Calculated properties

Crystal & Symmetry & Case & observed & Method & Remark & Result \\
\hline
Bi$_{4}$Te$_{5}$S & Cm & - & - & r²SCAN+rVV10 & - & volume 33.6 Å³ per atom \\
aluminium nitride (AlN) & - & Ge$_{\mathrm{Al}}$-Mg$_{\mathrm{Al}}$ complex & - & r²SCAN & - & lowest energy found relative to the nearest pair (charge 0, 4.37 Å apart) 0.18 eV \\
BiSb7Te12 & C2/m & electrons & - & r²SCAN + SOC & The undoped crystal's own electrons and holes change the coefficient by 10 μV/K or more up to 10¹⁸ per cm³ at 300 K, up to 10¹⁹ at 600 K and up to 10²⁰ at 900 K, and the second set's often at heavier doping and lower temperature too. Those values, of which some even have their sign reversed, hang on the gap, and on giving electrons and holes the same relaxation time. r2SCAN usually makes a gap too narrow. In the DFT code and without spin-orbit coupling, HSE06 gives these bands a gap of 0.48 eV & Seebeck coefficient at 600 K (doping 1e+18 per cm³) 38 μV/K; Seebeck coefficient at 600 K (doping 1e+19 per cm³) -69 μV/K; Seebeck coefficient at 600 K (doping 1e+20 per cm³) -105 μV/K; Seebeck coefficient at 600 K (doping 1e+21 per cm³) -37 μV/K \\
Li$_{3}$PaTi$_{2}$Te$_{6}$ & C2/m & - & - & r²SCAN+rVV10 & - & sizes of spin moments (with spin-orbit coupling, Pa) 0.74 μB; sizes of spin moments (with spin-orbit coupling, Ti) 1.28 μB \\
Li$_{2}$Al$_{2}$GeTe$_{6}$ & I$\bar{4}$2d & - & - & DD-RSH-CAM with spin-orbit coupling & - & computed excess of the least direct gap over the band gap by DD-RSH-CAM 0.00 eV \\
Bi$_{3}$V$_{16}$O$_{32}$ & P1 & - & - & r²SCAN+U & - & electron mass (at 20° from [011]) 1.7 m_e; electron mass (at 13° from the normal to the bc plane) 4.7 m_e; electron mass (at 9° from [01−1]) 12 m_e \\
NH$_{4}$AgMoSe$_{4}$ & P1 & - & - & HSE06 & - & computed least direct gap 1.74 eV; computed band gap with spin-orbit coupling 1.39 eV \\
LiSnP & R$\bar{3}$m & - & - & GGA-PBEsol & - & density of states within about 0.2 eV of the Fermi level 0.105 states/eV per atom \\
SrV$_{2}$O$_{5}$ & Pmmn & u: 8.9, double counting: following, bands: r2scan, kelvin: 600 & - & r²SCAN+DMFT at 600 K with U = 8.9 eV & - & magnetic ions' share of the states at the poorer edge of the gap by DMFT, taken as 0 if there is no gap or a wide band sets it 83 % \\
Cu$_{7}$P$_{12}$S$_{9}$Cl$_{7}$ & P6$_{3}$mc & - & - & r²SCAN & - & formation energy -0.43 eV per atom \\
Mn$_{2}$CoSn & Imm2 & - & Mn2CoSn (F-43m): saturation moment per atom = 0.745 μB (polycrystal, 5 K, SQUID) & r²SCAN & - & largest atomic moment 3.71 μB; magnetisation 0.00 T; size of the spin polarisation at Fermi level 0.00 % \\
WPt$_{3}$ & I4/mmm & at a pressure of 5 GPa & - & HSE06 & - & lowest optical phonon at the zone centre (negative if imaginary) 109.7 cm⁻¹ \\